Compound & Space group & Case & Functional & Remark & Sommerfeld parameter γ [mJ/(mol K²)] & experiment \\
\hline
hexagonal Ge2 Hf6 Ni1 & P-62m & - & PBEsol+DMFT & - & 18.954 & - \\
CoGaGe & P4/nmm & - & PBEsol+DMFT & - & 5.514 & - \\
YNi2Al3 & P6/mmm & on the lattice of YPd2Al3 & PBEsol+DMFT & - & 8.292 & - \\
trigonal Cu1 In2 Ni2 Sn1 & P3m1 & - & PBEsol+DMFT & - & 9.444 & - \\
tetragonal Nb2 O6 Ta1 & P42/mnm & - & PBEsol+DMFT & - & 8.568 & - \\
2H-niobium disulfide (NbS2) & - & uniaxially strained by +2% along [11-20] & PBEsol+DMFT & - & 7.998 & NbS2 (P63/mmc): Sommerfeld coefficient 18.39 mJ/(mol K²) (below 10 K, from the heat capacity, on a polycrystal) \\
B2 ruthenium aluminide (RuAl) & Pm-3m & - & PBEsol+DMFT & - & 4.602 & - \\
trigonal O1 Ti6 & P-31c & biaxially strained by +1.2% in the (10-10) plane & PBEsol+DMFT & - & 9.457 & - \\
tetragonal Bi1 F1 Ni1 Pb1 & P4/nmm & uniaxially strained by -0.75% along [001] & PBEsol+DMFT & - & 7.244 & - \\
anti-CdI2-type dititanium oxide (Ti2O) & P-3m1 & +2% axial strain along [1-100] at fixed cross-section & PBEsol+DMFT & - & 3.078 & - \\
orthorhombic Ir1 Ru3 W4 & Fmm2 & - & PBEsol+DMFT & - & 19.688 & - \\
SrRhSi6 & P4/mmm & on the lattice of SrRhAl6 & PBEsol+DMFT & doubtful: a control may not isolate what it is meant to, or may not be quite as described & 6.168 & - \\
tetragonal triiron boride (Fe3B) & I-42m & biaxially strained by -1.2% in the (100) plane & PBEsol+DMFT & - & 41.08 & - \\
In2 Rh2 Sn1 & - & thin (10-10)-oriented layer, thickness t ≈ 8 Å (ordered-cell indices) & PBEsol+DMFT & - & 7.125 & - \\
monoclinic Co1 Cu10 Ni1 & C2/m & - & PBEsol+DMFT & - & 45.31 & - \\
tetragonal O3 Pb1 V1 & P4/mmm & - & PBEsol+DMFT & - & 8.125 & - \\
Ru3Rh2NiAl2 & P4/mmm & - & PBEsol+DMFT & - & 18.320 & - \\
TaTi & P-3m1 & 2 + 2 superlattice & PBEsol+DMFT & - & 8.192 & - \\
monoclinic As3 Mn4 P1 & Pm & - & PBEsol+DMFT & - & 84.80 & - \\
cubic Ni1 P1 V6 & Pm-3 & - & PBEsol+DMFT & - & 53.032 & - \\
monoclinic Ag1 Ni3 Pd1 & C2/c & - & PBEsol+DMFT & - & 132.55 & - \\
monoclinic Nb1 V5 & C2/m & - & PBEsol+DMFT & - & 33.498 & - \\
cubic Si1 V1 & P213 & same cell size and shape as WSi & PBEsol+DMFT & - & 3.190 & - \\
Co4Ni3Ir & P2/m & - & PBEsol+DMFT & - & 119.92 & - \\